[r2SCAN meta-GGA] Mg2CoCr3S8 in R-3m, no. 166: formation enthalpy = -1.1 eV atom⁻¹
[HSE06 hybrid DFT] Pt3Te2 in R32, no. 155: formation enthalpy = -0.4 eV atom⁻¹
[SCAN] CdAl4P4Se in R3m, no. 160 (remark: doubtful: it includes the strain energy of another functional's geometry): formation enthalpy = -0.7 eV atom⁻¹
[r2SCAN+rVV10] TlInH in P1, no. 1: formation enthalpy = 0.1 eV atom⁻¹
[r2SCAN meta-GGA] SrCaAl2Si2N6 in P1, no. 1: formation enthalpy = -1.5 eV atom⁻¹
[r2SCAN meta-GGA] PbZn3SSe3 in P3m1, no. 156: formation enthalpy = -0.7 eV atom⁻¹
[r2SCAN+rVV10] Li2Ag8Pb5Mg5S20 in C2: formation enthalpy = -0.6 eV atom⁻¹
[optB86b-vdW] TiPtNi2Ge2 in P4mm, no. 99 (remark: doubtful: it includes the strain energy of another functional's geometry): formation enthalpy = -0.5 eV atom⁻¹
[r2SCAN+rVV10] ThSe2I2 in P-1, no. 2: formation enthalpy = -1.3 eV atom⁻¹
[r2SCAN meta-GGA] Mg2Zr3Pd3 in P63/mcm, no. 193: formation enthalpy = -0.6 eV atom⁻¹
[MS2] L12 Cu3Au in Pm-3m, no. 221: formation enthalpy = 0.0 eV atom⁻¹; vs measured: formation enthalpy -29 kJ/mol (320 K)
[r2SCAN meta-GGA] Sc3Pd2Au3 in P-62m: formation enthalpy = -0.9 eV atom⁻¹
[DFT (PBEsol)] dicobalt boride (Co2B) in Pnma, no. 62: formation enthalpy = -0.3 eV atom⁻¹
[r2SCAN meta-GGA] CaCu8As4 in I4/m, no. 87: formation enthalpy = -0.2 eV atom⁻¹
[DFT-LDA] NbCuAl in P63/mmc, no. 194: formation enthalpy = -0.2 eV atom⁻¹
[r2SCAN+rVV10] Cs2HgSn3S8 in P212121, no. 19: formation enthalpy = -0.8 eV atom⁻¹
[SCAN+rVV10] PdAuAg2In6 in P2 (remark: doubtful: it includes the strain energy of another functional's geometry): formation enthalpy = -0.1 eV atom⁻¹
[r2SCAN meta-GGA] Zr4AgAu in P4/mmm: formation enthalpy = -0.3 eV atom⁻¹
[r2SCAN+rVV10] LiSH·H2O in C2/m: formation enthalpy = -1.0 eV atom⁻¹
[r2SCAN+rVV10] Bi2Cu2InO4S2 in I4/mmm, no. 139: formation enthalpy = -1.1 eV atom⁻¹
[r2SCAN meta-GGA] Cs2MgICl3 in Immm, no. 71: formation enthalpy = -2.1 eV atom⁻¹
[r2SCAN meta-GGA] InPS4 in I-4, no. 82: formation enthalpy = -0.5 eV atom⁻¹
[LAK] wurtzite-stannite copper cadmium germanium sulfide in Pmn21, no. 31: formation enthalpy = -0.6 eV atom⁻¹
[r2SCAN meta-GGA] LaAu2Zn6 in P4/mmm, no. 123: formation enthalpy = -0.4 eV atom⁻¹